Simulation summary

When B3 zinc oxide (under an applied pressure of 5 GPa) is calculated with WC, the electron effective mass is 0.12 m0. Experiment gives ZnO (P63mc) at ambient pressure an electron mass of 0.27 m_e (mean value). We ran DFT-PBEsol on WSiC2 (P-4m2) and found that its lowest zone-center optical phonon frequency (negative if imaginary) is 186.3 1/cm. We ran DFT (r2SCAN) on CuNpF6 (I4/m) and found that its site magnetic moment (max.) is 2.55 μ_B, its saturation magnetization is 0.08 T and its energy of the lowest non-ferromagnetic order relative to the ferromagnetic state is -2 meV per magnetic atom. When MoW3 (Fm-3m) is calculated with DFT-PBEsol, the volume is 16 Å3/atom. When magnesium fluoride (P-31m) is calculated with DFT (r2SCAN), the mass per unit volume is 3.23 g/cm3, the E_hull (compound itself excluded from the hull) is 40 meV atom⁻¹ and the energy of cohesion is 4.95 eV per atom. In experiments on MgF2 (P42/mnm), the cohesive energy is 4.91 eV per atom (heats of formation). In experiments on MgF2 (sellaite, P42/mnm), the density is 3.148 g/cm³ (artificial material). When hexagonal niobium diboride (uniaxial strain ∥ [11-20]: -1%) is calculated with DFT-PBEsol, the lowest zone-center optical phonon frequency (negative if imaginary) is 427.9 1/cm, the EPC constant λ is 0.681 and the electron mean free path (EMFP) at 300 K is 7.712 nm. As measured, unstrained NbB2 (P6/mmm) has an electron–phonon coupling constant of 0.36 (polycrystal, by McMillan's formula, McMillan formula from calorimetric Tc and Debye temperature). We ran HSE03 on ScGaN2 (R-3m) (under an applied pressure of 8 GPa) and found that its calculated direct gap Eg,dir is 4.031 eV. We ran HSEsol on Cd2SiTe4 (I-42m) and found that its calculated band-gap energy is 2.3 eV. When NaPtB (P-6m2) (wavelength: 633, thickness: 10) is calculated with DFT-PBEsol, the redness (a*) is 10, the CIELAB b* is -24, the chroma C* is 26, the solar absorptivity of a planar surface is 36 %, the daylight transmittance at a film thickness of 10 nm is 55 % and the hyperbolic window width ΔE is 0.42 eV. When NaAgIn4Pb (P4/mmm) is calculated with isotropic Eliashberg theory in PBEsol, the superconducting transition temperature from isotropic Eliashberg theory is 3.3 K. We ran DFT (r2SCAN) on BaInGe (P6_3/mmc) and found that its elastic shear modulus is 27 GPa and its Young's modulus is 66 GPa. When TlAgTe (Pnma) is calculated with DFT (r2SCAN), the r2SCAN-calculated ε_inf is 14.74.